Simulation summary

r2SCAN+rVV10 predicts that trigonal BaMg2N2 (barium magnesium nitride) (P-3m1) has a formation energy of -0.80 eV/atom. GGA-PBEsol gives quartz (silica) (P3_221) (under 4.5 GPa pressure) an elastic constant C33 of 142.1 GPa, an elastic constant C44 of 56.14 GPa, a Poisson's ratio (Hill average) of 0.203, a longitudinal speed of sound in a polycrystal of 6.219 km/s, a transverse speed of sound in a polycrystal of 3.796 km/s and an elastic Debye temperature of 551.7 K. Experimentally, SiO2 (P3121) at ambient pressure has a transverse speed of sound of 4.09 km/s (295 K, Voigt-Reuss-Hill average of measured elastic constants). Experimentally, SiO2 (low quartz, P3121) at ambient pressure has a Debye temperature of 574 K (from elastic constants, from averaged shear and compressional velocities). Experimentally, SiO2 (quartz, P3121) at ambient pressure has a C33 of 107.2 GPa (single crystal, 293 K) and a longitudinal speed of sound of 5900 m/s. Experimentally, SiO2 (trigonal, P3121) at ambient pressure has a Poisson's ratio of 0.082 (polycrystal, 293 K, isotropic average from single-crystal data). Experimentally, SiO2 (α-quartz, P3121) at ambient pressure has a C44 of 58.2 GPa (single crystal, constant electric field). r2SCAN+rVV10 with HSE06 band edges gives a Fm-3m barium fluoride (110)/Fm-3m lead selenide (110) junction, fit 3 a valence offset (film less substrate) of -4.82 eV and a conduction offset (film less substrate) of 3.70 eV. r2SCAN+U gives monoclinic BaCoPuO5 (barium cobalt plutonium oxide) (C2/c) a nearest neighbours (Co–O) of 1.96 Å, a nearest neighbours (Pu–O) of 2.03 Å and a nearest neighbours (Ba–O) of 2.60 Å. r2SCAN+rVV10 gives CrCd3Al28Sb32 (P-43m) a volume of 29.5 Å³/atom. r2SCAN+rVV10 predicts that amorphous Al2O3–Sc2O3 (67 mol% Al2O3, 33 mol% Sc2O3) (remark: a learned potential made the glass) has a harmonic heat capacity (100 K) of 0.225 J/(g K), a harmonic heat capacity (150 K) of 0.393 J/(g K), a harmonic heat capacity (200 K) of 0.538 J/(g K), a harmonic heat capacity (250 K) of 0.653 J/(g K), a harmonic heat capacity (300 K) of 0.743 J/(g K) and a harmonic heat capacity (400 K) of 0.862 J/(g K). r2SCAN+rVV10 gives monoclinic C7H8ClN3O4 (Cc) an energy above hull of 340 meV/atom, a cohesive energy of 4.67 eV/atom and a density of 1.70 g/cm³. HSE predicts that a carbon-on-silicon substitution complexed with a silicon vacancy in beta-silicon nitride (remark: some electrons of C_Si–v_Si(-6) may be the host's own; C_Si–v_Si(-6) may not be converged; C_Si–v_Si can rearrange into a lower defect) has a net spin moment (charge -6) of 0 μB. SevenNet-l3i5 (machine-learned potential) predicts that tetragonal Ta-Hf-W compound Ta2HfW5 (P-4m2) (remark: without LO-TO splitting) has a highest zone-center phonon frequency of 187 cm-1. r2SCAN shifted to the HSE06 gap predicts that triclinic AgBi3O10P2 (P1) has a refractive index at long wavelengths of 2.02, an electronic permittivity of 4.08, a refractive index at 589 nm of 2.07, a birefringence at long wavelengths of 0.062, a birefringence at 589 nm of 0.075 and a Abbe number of 28. GGA-PBEsol gives scheelite-type hafnium silicate ((110) biaxial strain, ε = +2.4%) a lowest optical phonon at the zone centre (negative if imaginary) of 131.8 cm⁻¹, a mean electronic relative permittivity of 4.386 and a long-wavelength refractive index (mean over directions) of 2.094. Measurements on unstrained HfSiO4 (phase not stated) find an electronic permittivity of 3.8. r2SCAN+rVV10 predicts that Pnma SrGd2O4(001) grown on Fm-3m cesium hydride (100) has a work of separation of 0.637 J/m², a shortest distance across of 2.32 Å and an interface dipole of 1.95 eV. r²SCAN gives the (111) surface of orthorhombic dichromium boride (terminated by Cr over 2 Cr) a moment within spheres of topmost atoms (Cr) of 3.01 μB. r2SCAN+rVV10 predicts that triclinic RbSbSeS (P-1) has an electron density of states mass of 1.4 m_e, an effective density of conduction states at 300 K of 4.1e+19 per cm³, a distance to the next conduction band of 0.14 eV, a hole mass of 2.8 m_e, a hole density of states mass of 2.9 m_e and an effective density of valence states at 300 K of 1.3e+20 per cm³. r²SCAN predicts that orthorhombic potassium triniobate (Cmcm) has an electrons per atom (filled shells, K 3p) of 6.0, a band centre from the valence band top (filled shells, K 3p) of -10.80 eV, an electrons per atom (filled shells, Nb 4d) of 2.6, a band centre from the valence band top (filled shells, Nb 4d) of -3.19 eV, an electrons per atom (filled shells, O 2p) of 4.8 and a band centre from the valence band top (filled shells, O 2p) of -1.98 eV. r2SCAN+rVV10 with HSE06 band edges gives a Fm-3m PtSn2(110)/I-42m Cu2CdGeTe4(001) stack (remark: this method failed a lab check: a barrier's change between two metals on one substrate) an electron barrier of 0.216 eV and a hole barrier of 0.309 eV. r²SCAN predicts that pyrite copper ditelluride has a phonon-limited resistivity at 300 K of 72.0 μΩ cm. r²SCAN predicts that ScPtCuSn (F-43m) has an interband ε2 (3 eV) of 8.9 and an interband ε2 (5 eV) of 11. HSE predicts that Na2BaMg(PO4)2 (P-3) has a calculated band gap of 7.09 eV. r2SCAN+SOC gives the (110) surface of tetragonal Ta-Mo compound Ta2Mo (I4/mmm) (6.8 Å thick film) a density of states within about 0.2 eV of the Fermi level of 0.991 states/eV per atom. Boltzmann equation in r2SCAN predicts that orthorhombic K2CuP (potassium copper phosphide) (Cmcm) has a share of the lattice thermal conductivity that is tunnelling between modes at 300 K by the Boltzmann equation in r2SCAN of 10.07 %, a ratio of the best direction's lattice thermal conductivity to the worst's at 300 K by the Boltzmann equation in r2SCAN of 1.31, a lattice thermal conductivity in its worst direction at 300 K by the Boltzmann equation in r2SCAN of 1.53 W/(m K), a mean width of the phonons, as a share of their frequency, at 300 K by the Boltzmann equation in r2SCAN of 3.12 % and a mean lattice thermal conductivity in r2SCAN at 300 K of 1.76 W/(m K). r²SCAN predicts that hexagonal Sr-Ni-In compound SrNi2In9 (P6/mmm) has a nearest neighbours (Ni–In) of 2.52 Å and a nearest neighbours (Sr–In) of 3.80 Å. r²SCAN predicts that a carbon-on-oxygen substitution complexed with a fluorine-on-oxygen substitution in monoclinic gallium oxide (remark: the host may rearrange around C_O–F_O(+3)) has a transition level above valence band (+3/+1) of 1.15 eV. MS2 predicts that trigonal Sr3OS2 (P-3m1) has a calculated band gap of 2.83 eV.